DFT results

We ran PBEsol, harmonic on Hf2Zr3Au3B (space group P63/mcm) and found that its edge ratio ν_high/ν_low of the lowest-frequency vibrational band gap calculated with PBEsol (1 if no gap opens) is 2.31, its harmonic ZPVE at the GGA-PBEsol level is 29.7 meV atom⁻¹, its S_vib (298 K, PBEsol) is 342.9 J/(mol K) and its harmonic C_v(298 K) from PBEsol is 208.8 J/(mol K).
When GdRuH3 (space group Pm-3m) (element: H) is calculated with a learned potential, harmonic, on a structure that the potential relaxed and DFT didn't, the first phononic band gap edge ratio from a machine-learned interatomic potential (upper/lower, 1 when there is no gap) is 2.6, the E_ZP (ML potential) is 108.9 meV atom⁻¹, the vibrational entropy at 298 K from a machine-learning potential is 94.5 J/(mol K), the H-projected average phonon frequency ⟨ω⟩ (ML potential) is 900 1/cm and the rms displacement of H along one axis at 298 K from a machine-learned potential is 0.165 Å.
When BaFeSi2O6 (space group C2/c) (element: Fe) is calculated with PET-OMat, harmonic, on a structure that the potential relaxed and DFT didn't, the first phononic band gap edge ratio from a machine-learned interatomic potential (upper/lower, 1 when there is no gap) is 1.08, the E_ZP (ML potential) is 77.3 meV atom⁻¹, the vibrational entropy at 298 K from a machine-learning potential is 193 J/(mol K), the Fe-projected average phonon frequency ⟨ω⟩ (ML potential) is 174 1/cm and the mean force constant of Fe from a machine-learned potential is 121 N/m.
We ran DFT-PBEsol on zirconium (Zr) (space group Fm-3m) and found that its average linear CTE at 300 K is 7.057 ppm/°C, its Grüneisen constant γ at 300 K is 1.091, its isobaric heat capacity C_p at T = 300 K is 25.46 J/(mol K) and its entropy at 298.15 K is 43.21 J/(mol K). Experimentally, Zr (P63/mmc) has a linear thermal expansion coefficient of 5.85 10⁻⁶/K (298 K, commercial purity, typical value) and a standard entropy of 39 J/(mol K) (298.15 K, evaluated compilation). Experimentally, Zr (phase not stated) has a Grüneisen parameter of 0.96 (listed as bcc but hcp at room temperature). Experimentally, Zr (α, P63/mmc) has a heat capacity of 25.2 J/(mol K) (300 K).